Computed values

Au6PtPd2 (space group C2/m, #12) was studied in DFT (r2SCAN), where its reflectance at 450 nm equals 54 %, its reflectance at 550 nm equals 61 %, its reflectance at 633 nm equals 64 % and its reflectance at 650 nm equals 65 %.

Within r2SCAN+D3(BJ), C8H18N2O4 (space group C2/m, #12) (at 1 GPa) is found to have a V/N of 7.5 Å3/atom. Measurements on C8H18N2O4 (C2/m) at ambient pressure find a volume of 8.38 Å³/atom (298 K, diffraction).

Within r2SCAN+rVV10 shifted to the HSE06 gap, C13H9CdN5S5 (space group P-1, #2) is found to have an index of refraction at 33° to the a-axis for a wavelength of 589 nm of 1.82, a principal refractive index at 589 nm (axis inclined 35° to c) of 1.97 and an index of refraction at 38° to the b-axis for a wavelength of 589 nm of 2.08.

Within r2SCAN+U, Ni6K5O12 (space group P1, #1) (remark: the magnetic order is undecided) is found to have a maximum atomic magnetic moment μ_max of 0.94 μB, a saturation magnetic polarisation J_s of 0.03 T and an E(lowest non-FM order) − E(FM) of -18 meV per magnetic atom.

The (Ti(Al) + Be(Al)) complex in wurtzite AlN was studied in hybrid DFT (HSE06), where its pairing energy for (Be(Al)–Ti(Al)) (q = +1) from Be(Al) (q = 0) + Ti(Al) (q = +1) (isolated defects minus complex) equals 0.09 eV, its pairing energy for (Be(Al)–Ti(Al)) (q = 0) from Be(Al) (q = -1) + Ti(Al) (q = +1) (isolated defects minus complex) equals 0.69 eV, its pairing energy for (Be(Al)–Ti(Al)) (q = -1) from Be(Al) (q = -1) + Ti(Al) (q = 0) (isolated defects minus complex) equals 0.18 eV and its pairing energy for (Be(Al)–Ti(Al)) (q = -2) from Be(Al) (q = -1) + Ti(Al) (q = -1) (isolated defects minus complex) equals -0.43 eV.

ZnCuCa6 (space group I4/mmm, #139) was studied in DFT (r2SCAN), where its ratio of bulk modulus to shear modulus equals 1.72, its longitudinal sound velocity equals 4.26 km s⁻¹, its transverse sound velocity equals 2.44 km s⁻¹, its average speed of sound equals 2.71 km s⁻¹, its Debye temperature (Θ_D) equals 252 K and its minimum lattice thermal conductivity κ_min equals 0.50 W/mK.

Within r2SCAN+rVV10, Ba3OTe2 (space group Pnma) (at 300 K) is found to have an a-axis κ_ph within one 100 nm crystallite of 0.72 W/mK, a lattice contribution to the thermal conductivity along b within one grain of size 100 nm of 1.5 W/mK and a single-grain lattice thermal conductivity κ_l (c axis, 100 nm grain) of 0.63 W/mK.

Within r2SCAN+rVV10, InZnAsTe (space group R3m, #160) is found to have a percentage change in lattice constant a for a volume change of 1% of 0.33 and a percent change in lattice parameter c per 1% change in volume of 0.34.